Simulation summary

1. Ni2PdSn2 (P3m1), +1.5% biaxial strain in the (0001) plane, other dimensions held: MVS electronic density of states near the Fermi level (within about 0.2 eV) 0.453 states/eV per atom
2. V₂Ta (Cmcm, orthorhombic): r²SCAN cell volume per atom 14.9 Å³ per atom; vs expt.: V2Ta (Fd-3m): volume = 15.29 Å³/atom (diffraction)
3. Ta₀.₅₂Ge₀.₄₈O₂.₂₆ glass: r2SCAN+rVV10 (remark: a learned potential made the glass) isochoric specific heat capacity from harmonic phonons at 500 K 0.427 J/(g K), isochoric specific heat capacity from harmonic phonons at 600 K 0.444 J/(g K)
4. AlZn₂Cu₇La₂ (P2/m, monoclinic): r²SCAN ε″ (interband, 0.5 eV) 105, ε″ (interband, 0.75 eV) 69, ε″ (interband, 1 eV) 47, ε″ (interband, 1.25 eV) 29, ε″ (interband, 1.5 eV) 20, ε″ (interband, 2 eV) 8.9
5. Ni₂SeS (Cmm2, orthorhombic): r²SCAN unscreened plasma frequency 3.49 eV, Fermi velocity v_F (rms) 2.76 ×10⁵ m/s, ρλ 12.1 ×10⁻¹⁶ Ω m², lowest Drude plasma frequency 3.38 eV, maximum plasma frequency 3.69 eV, ρλ along the most favorable axis 10.8 ×10⁻¹⁶ Ω m²
6. Y₆Sb₂Te₃Se (C2/m, monoclinic): r2SCAN+rVV10 unscreened plasma frequency 2.97 eV, Fermi velocity v_F (rms) 5.14 ×10⁵ m/s, ρλ 30.4 ×10⁻¹⁶ Ω m², lowest Drude plasma frequency 2.48 eV, maximum plasma frequency 3.46 eV, ρλ along the most favorable axis 23.0 ×10⁻¹⁶ Ω m²
7. SrBiCoRuO6 (Pc): r2SCAN+U conduction-band density-of-states effective mass 2.6 m0, N_c at 300 K 1.1e+20 cm^-3, gap to the next-higher conduction band in the same spin channel 0.13 eV, m_h 3.8 m0, density-of-states mass m_d* for holes 3.8 m0, N_v at 300 K 1.9e+20 cm^-3
8. PrC6N9 (Cmcm): r2SCAN shifted to the HSE06 gap refractive index along the a axis at 589 nm 2.21, refractive index for 589 nm light polarised parallel to the b-axis 1.58, refractive index n_c at 589 nm 1.62
9. ReB3 (P-6m2), (10-11) surface: GGA-PBEsol E_surf 3.78 J m⁻²
10. InPd₂Ti₂ (P4/mbm, tetragonal): r²SCAN σ_abs/V for a small spherical nanoparticle in water at λ = 400–700 nm 16 μm²/μm³, σ_abs/V for a small spherical nanoparticle in water at λ = 700–1350 nm 4.0 μm²/μm³
11. ZnCuTiSc (F4̄3m, cubic): r²SCAN Sc 3d orbital occupancy per atom 2.1, barycentre of the filled part of the Sc 3d band referenced to the Fermi energy -1.77 eV, Ti 3d orbital occupancy per atom 3.0, barycentre of the filled part of the Ti 3d band referenced to the Fermi energy -1.32 eV, Cu 3d orbital occupancy per atom 9.7, barycentre of the filled part of the Cu 3d band referenced to the Fermi energy -3.24 eV
12. GaInSr₂Te₅ (Cmc2₁, orthorhombic): r2SCAN+rVV10 hole effective mass along [001] 0.52 m0, effective hole mass parallel to a 1.2 m0, hole effective mass along the b axis 1.9 m0
13. SnBa₄At₄ (C2/m, monoclinic): r2SCAN+rVV10 average Bader charge of Ba 1.32 e, average Bader charge of Sn -2.15 e, average Bader charge of At -0.79 e
14. SnMn₂CsCl₈ (P3̄, trigonal): r2SCAN+U+rVV10 enthalpy of formation -1.51 eV per atom
15. Zn₂Si₂As₃P (C2, monoclinic), P vacancy: DD-RSH-CAM ε(+1/0) − E_v 0.74 eV, E_c − ε(+1/0) 1.06 eV, ε(0/−1) − E_v 0.78 eV, E_c − ε(0/−1) 1.02 eV
16. monoclinic MoO₂(010)/orthorhombic LaGaO₃(110): r2SCAN+rVV10 with HSE06 band edges (remark: this method failed a lab check: a barrier's change between two metals on one substrate) n-type Schottky barrier 2.21 eV, p-type Schottky barrier 3.29 eV
17. NiAs-type NiS: r²SCAN C11 194 GPa, C12 79.9 GPa, C13 72.6 GPa, C33 180 GPa, C44 43.5 GPa
18. CaCoP (P4/nmm): r2SCAN+rVV10 Co quadrupolar coupling magnitude 15.9 MHz, highest NQR transition frequency for Co 3.41 MHz, zz component of the P electric-field-gradient tensor in its principal axis system 1.20 ×10²¹ V/m², P quadrupolar asymmetry parameter η_Q 0.00
19. Ni₃LiO₄ (Pm3̄m, cubic): r2SCAN+U bulk modulus B_0 197 GPa
20. Cs2GdTbTe4 (P-3m1): r2SCAN+rVV10 separation of the two highest valence bands in the VBM spin channel 0.00 eV
21. alpha-Mg2V2O7 (P21/c), O vacancy, site 4e at 0.25 0.14 0.68: HSE (remark: further charges may be stable) ε(+2/+1) − E_v 2.34 eV, E_c − ε(+2/+1) 2.44 eV
22. Cu₂Mn₆MgBa₃As₆Te₂ (Imm2, orthorhombic): r²SCAN enthalpy of formation -0.84 eV per atom
23. GaAl₃Na₄P₄H₄ (Cm, monoclinic): PET-MAD-S 1.6+D3(BJ) (machine-learned potential) enthalpy of formation -0.56 eV per atom
24. Rh₃Y₂Ca₂ (R3̄m, rhombohedral): r²SCAN R at λ = 450 nm 40 %, R at λ = 550 nm 51 %, R at λ = 633 nm 58 %, R at λ = 650 nm 59 %
25. cubic Cs₂PtCl₆(111) with a trigonal MgCl₂(0001) overlayer: r2SCAN+rVV10 work of separation 0.211 J m⁻², shortest interatomic distance across the interface 3.71 angstrom, interface dipole 0.0231 eV
26. SrGe₂P₂ (P4₂mc, tetragonal), for T = 300 K: r²SCAN cutoff frequency for 50% of the phonon heat transport in 100 nm grains 43 cm-1, cutoff frequency for 90% of the phonon heat transport in 100 nm grains 141 cm-1
27. WVB₂ (Amm2, orthorhombic): r²SCAN color coordinate L* 78, CIE 1976 a* coordinate -1, b* (CIELAB color) 4, chroma (C*_ab) 4
28. AsP (C2/m): r2SCAN+rVV10 cell volume per atom 23.5 Å³ per atom
29. Na₂Ni(SeO₄)₂·2H₂O (P1̄, triclinic): r2SCAN+U average spin moment per Ni atom including induced moments 2 Bohr magnetons
30. LaCu₀.₂₅Al₀.₇₅O₃ (R3̄c, rhombohedral), random alloy: HSE calculated VBM–CBM gap 2.47 eV
31. Hg₅Te₄S (R3m, rhombohedral), (0001) surface, top layer Hg, then S: r2SCAN+rVV10 work function φ 4.07 eV
32. Tl3Cu3Ta2S8 (C2), S vacancy, site 4c at 0.17 1.0 0.93: r2SCAN+rVV10 with HSE06 band edges (remark: further charges may be stable) FWHM at 300 K of the luminescence from electron capture by a centre of charge +1 0.47 eV